compound & symmetry & case & method & remark & result & lab value \\
\hline
Zr-Cu-Zn compound ZrCu2Zn & #225 & - & GGA-PBEsol & - & atomic volume 14.4 Å^3/atom & volume 14.75 Å³/atom (diffraction) \\
Zn2HgSSe2 & #119 & - & Stillinger-Weber (force field) & - & elastic constant C44 35.02 GPa; ν_VRH 0.325; polycrystalline longitudinal elastic wave velocity vl 4.139 km/s; S-wave velocity of the polycrystalline material 2.105 km/s; elastic Debye temperature θD 245.1 K & - \\
CuAu-ordered GaAlAs2 & P-4m2 & +1.6% uniaxial strain along [001] & AM05 & - & directionally averaged hole effective mass (harmonic mean) 0.148 m_e; strain energy 1.338 meV/atom; uniaxial stress (tension positive) 1.246 GPa & - \\
LiAuF4 & C2/c & - & r2SCAN meta-GGA & without LO-TO splitting & highest Γ-point phonon frequency 589 1/cm & - \\
ordered Ga0.5In0.5N & #166 & - & r2SCAN meta-GGA & - & atomic volume 11.0 Å^3/atom & - \\
MoW7 & Im-3m & - & GGA-PBEsol & doubtful: the k-mesh, or the interpolation on it, may be too coarse & intrinsic resistivity at 300 K 6.0 μΩ cm & - \\
InOF & Cmmm & - & HSE06 hybrid DFT & - & calculated band-gap energy 2.83 eV & - \\
body-centered cubic rubidium & - & external pressure of 6 GPa & GGA-PBEsol & - & electronic density of states near the Fermi level (within about 0.2 eV) 0.921 states/eV per atom; avg. Fermi velocity vF 5.554 10⁵ m/s; directionally averaged bare plasma frequency 4.174 eV; ρ0λ averaged over transport directions 16.45 10⁻¹⁶ Ω m² & Rb (Im-3m) at ambient pressure: plasma energy 3.65 eV (from optical plasma edge, core polarisation neglected) \\
defect chalcopyrite cadmium indium telluride & - & - & GGA-PBEsol & - & lattice constant a 6.236 angstrom; lattice constant c 12.42 angstrom; calculated density 5.861 g/cm3; mean nearest-neighbour distance 2.809 angstrom; average bond length from In to its 4 closest atoms 2.812 angstrom & a = 6.205, c = 12.4 Å (thiogallate), density 5.9 g/cm³ (defect chalcopyrite) \\
CsWO2(AsO4) & Fddd & - & r2SCAN meta-GGA & - & E_f -1.97 eV per atom & - \\
ZrNbCAs & #164 & - & r2SCAN meta-GGA & - & net magnetic moment μ 0.00 Bohr magnetons per atom & - \\
geikielite (MgTiO3) & R-3 & - & NEVPT2 & - & Ni²⁺ ³T_2 absorption band energy 1.01 eV; Ni²⁺ ³T_1(F) absorption band energy 1.70 eV; Ni²⁺ ³T_1(P) band position 3.31 eV & - \\
Li2B2O & R-3m & - & GGA-PBE & - & net magnetic moment μ 0.00 Bohr magnetons per atom & - \\
CrB-type vanadium monoboride & #63 & - & GGA-PBEsol & - & intrinsic resistivity at 300 K 9.1 μΩ cm & resistivity 35 μΩ cm (293 K) \\
CuGa3P2S2 & #31 & - & HSE06 hybrid DFT & - & calculated direct band gap 1.55 eV & - \\
Au2Sn & Pnma & - & r2SCAN meta-GGA & - & net magnetic moment μ 0.00 Bohr magnetons per atom & - \\
Li6Sb4S9 & #12 & - & GGA-PBEsol & - & calculated density 3.41 g/cm3 & - \\
As8O4 & I-42m & - & r2SCAN meta-GGA & - & E_f -0.48 eV per atom & - \\
NaMgSCl7 & #146 & - & HSE06 hybrid DFT & - & calculated band-gap energy 3.98 eV & - \\
nickel beryllide & #221 & - & r2SCAN meta-GGA & - & net magnetic moment μ 0.00 Bohr magnetons per atom & - \\
indium phosphide & - & (001)-plane biaxial strain: +1.5% & Vashishta (force field) & - & strain energy 3.276 meV/atom; average in-plane normal stress (+ tensile, − compressive) 1.365 GPa & - \\
Cs-Ag-Bi compound Cs2AgBi & #63 & - & r2SCAN+rVV10 & - & atomic volume 42.5 Å^3/atom & - \\
MgPtF6 (magnesium platinum fluoride) & #148 & - & r2SCAN with spin-orbit coupling & - & valence-band-edge spin splitting calculated with r²SCAN 0.000 meV; Rashba spin-orbit coupling strength at the top of the valence band in r2SCAN 0.00 eV Å; spin splitting at the bottom of the conduction band with the r2SCAN meta-GGA 0.000 meV; Rashba parameter at the conduction band minimum (r2SCAN) 0.00 eV Å; ΔE_valley (VBM, r2SCAN) 0.000 meV & - \\
TlCrGeS4 & #10 & - & r2SCAN meta-GGA & - & mh* along the heaviest direction 2.12 m_e; vertical energy spacing from the valence band edge to the next band below 0.18 eV; smallest splitting between the lowest and next conduction bands near the conduction band minimum 0.85 eV; smallest energy separation to the next band among states near the valence band maximum 0.08 eV & - \\